- AlB2-type MgB2 [P6/mmm], at 5 GPa: r²SCAN electrical resistivity at 300 K 6 μΩ cm; vs experiment: MgB2 (P6/mmm) at ambient pressure: resistivity = 9.6 μΩ cm (polycrystal, 300 K)
- trigonal Zr3NbGa2 [P-3m1, #164]: r²SCAN electrical resistivity at 300 K 68 μΩ cm
- alpha-titanium: GGA-PBEsol electrical resistivity at 300 K 52 μΩ cm; vs experiment: resistivity = 42 μΩ cm (bulk)
- Zr2AlC MAX phase [P6_3/mmc, #194]: GGA-PBEsol electrical resistivity at 300 K 20 μΩ cm
- WRe [Pm-3m]: GGA-PBEsol electrical resistivity at 300 K 22 μΩ cm
- copper (Cu), (001) plane strained biaxially by +2.25%, remaining dimensions unchanged: r²SCAN electrical resistivity at 300 K 2 μΩ cm; vs experiment: unstrained Cu (Fm-3m): resistivity = 1.673 μΩ cm (293 K)
- Cu3Au-type HfIr3, (001) plane strained biaxially by +2.4%: GGA-PBEsol electrical resistivity at 300 K 11 μΩ cm
- TiTaAl2 [I4/mmm]: GGA-PBEsol electrical resistivity at 300 K 19 μΩ cm